Simulation summary

## MoSi2/Si (110) contact, with S segregated at the interface
r²SCAN with HSE06 band edges results
remark: this method failed its lab check
Schottky barrier Φn: 0.36 eV
Schottky barrier Φp: 0.76 eV

## copper fluoride CuF3 (space group P6_322)
DFT (r2SCAN) results
average volume per atom: 10.4 A^3/atom

## LaAu6Al intermetallic (space group P4/mmm)
DFT (r2SCAN) results
interband ε2 at 0.5 eV: 104
interband ε2 at 0.75 eV: 58
interband ε2 at 1 eV: 41
interband ε2 at 1.25 eV: 23
interband ε2 at 1.5 eV: 16
interband ε2 at 2 eV: 12

## potassium manganese selenide K2Mn3Se4 (space group Ibam)
r²SCAN+rVV10 results
E_hull: 0.0 meV atom⁻¹
cohesive energy Ec: 3.74 eV atom⁻¹
calculated density: 4.00 g/cm3

## iron platinum silicide Fe3Pt4Si (space group I4/mmm), at the lattice parameters of Fe3Co4Si
DFT (r2SCAN) results
N(E) within ~0.2 eV of EF: 0.779 states/eV per atom
electron spin polarization in an energy window around EF: -55.70 %
elastic stiffness constant C11: 670.1 GPa
elastic stiffness constant C12: 278.1 GPa
elastic stiffness constant C13: 606.3 GPa
elastic stiffness constant C33: 380.2 GPa

## Sn2TeSe6 (space group C2/m), Te interstitial (Te_i)
hybrid DFT (HSE06) results
charge-state transition level (+4/+3) referenced to the VBM: 0.49 eV
charge-state transition level (+4/+3) under the CBM: 0.10 eV

## CsAuI2Br (space group I4/mmm)
hybrid DFT (HSE06) results
calculated smallest direct gap: 0.79 eV
calculated energy gap including spin-orbit interaction: 0.71 eV
calculated direct band gap with SOC: 0.74 eV

## rubidium silver yttrium bromide RbAgYBr6 (space group C2)
r²SCAN+rVV10 shifted to the HSE06 gap results
b-axis refractive index at 589 nm: 1.65
refractive index for 589 nm light polarised at an angle of 28° to the a-axis: 1.73
refractive index (589 nm, 33° from c): 2.19

## Mg2OsTcO6 (space group R3)
DFT (r2SCAN) results
site magnetic moment (max.): 1.63 Bohr magnetons
magnetization: 0.11 T
abs(P(EF)): 100 %

## Sc2Ni3Ge5 (space group Cmc21)
DFT (r2SCAN) results
electronic density of states at the Fermi level N(EF): 0.34 per eV per atom

## Ba2NH (space group R-3m)
DFT (r2SCAN) results
elastic shear modulus: 20.7 GPa
modulus of elasticity: 51.9 GPa
Poisson's ratio σ: 0.26
calculated density: 5.01 g/cm3
K: 34.9 GPa
universal anisotropy factor AU: 0.37

## GeNb3Se6 (space group P63/mcm)
DFT (r2SCAN) results
minimum Nb–Se interatomic distance: 2.61 Å
minimum Ge–Se interatomic distance: 2.77 Å

## tetragonal Mo5Si3 (space group I4/mcm)
PET-MAD (a learned potential that was trained on r²SCAN), at its own relaxed structure and not DFT's results
average volume per atom: 14.3 A^3/atom
experiment: volume = 14.17 Å³/atom (diffraction)

## TaW2Mo (space group Immm)
MS-PBEl results
N(E) within ~0.4 eV of EF: 0.424 states/eV per atom

## molybdenum boride MoB3 (space group R-3m)
G0W0@r²SCAN results
excited-electron lifetime at 2 eV from one-shot GW: 9.2 fs
electron λ_inel (2 eV, G₀W₀): 4.0 nm
electron λ_inel (5 eV, G₀W₀): 1.2 nm
G0W0 quasiparticle lifetime of holes 2 eV below the Fermi level: 16.3 fs
hot-hole inelastic mean free path λh at 2 eV from one-shot GW: 5.3 nm

## Hf2ZrSeTe5 (space group P3m1), at a pressure of 8 GPa
r²SCAN+D3(BJ) results
N(E) within ~0.2 eV of EF: 0.253 states/eV per atom

## Fe2IrZn intermetallic (space group Cmmm), neutral Zn vacancy defect (v_Zn), supercell size: 32 atoms, reference: pure elements
DFT (r2SCAN) results
remark: doubtful: it relaxed to a cell whose proportions differ from the given one's by over 8%
E_f: 1.47 eV

## CrSi4O10 (space group P-1)
r²SCAN+U results
VB effective density of states at 300 K: 7.8e+20 cm⁻³
spacing between the uppermost valence band and the next one of like spin: 0.03 eV
energy offset to the valence-band maximum of the other spin channel: 1.00 eV

## Nb2Pt (space group I4/mcm)
SevenNet-0 (machine-learned potential) results
lowest zone-center optical phonon frequency (negative if imaginary): 40.86 cm⁻¹

## BaMgCu2V2O8 (space group P-3)
PET-OMAD-S (machine-learned potential) results
remark: without LO-TO splitting
highest-frequency Γ mode without LO–TO splitting: 824 cm⁻¹

## non-crystalline aluminum-hafnium-oxygen (25 at.% Al, 12.5 at.% Hf and 62.5 at.% O), Sn at the Hf position (Sn_Hf), mean value for the sites sampled
hybrid DFT (HSE06) results
remark: this method failed its lab check; a learned potential made the glass; the carrier often lies away from the defect
charge-state transition level (+1/0) referenced to the VBM: 0.92 eV
charge-state transition level (+1/0) under the CBM: 4.81 eV

## Ti6VIn intermetallic (space group R-3m)
DFT (r2SCAN) results
bulk resistivity times mean free path along the axis where the product is largest: 25.5 ×10⁻¹⁶ Ω m²
transport spin polarization: -25 %

## strontium calcium gold silicide SrCaAuSi3 (space group Fmmm)
DFT (r2SCAN) results
principal EFG component Vzz at the Sr site: -0.66 ×10²¹ V/m²
strontium electric field gradient (EFG) asymmetry parameter: 0.01
size of the Sr NMR quadrupolar coupling CQ: 4.84 MHz
maximum strontium nuclear quadrupole resonance (NQR) frequency: 0.807 MHz
principal EFG component Vzz at the Ca site: 0.48 ×10²¹ V/m²
calcium electric field gradient (EFG) asymmetry parameter: 0.99

## Fe3Si (space group Fm-3m)
DFT (r2SCAN) results
plasma frequency: 6.29 eV
RMS Fermi velocity: 4.94 ×10⁵ m/s
ρ0 × λ: 7.01 ×10⁻¹⁶ Ω m²
transport spin polarization: 53 %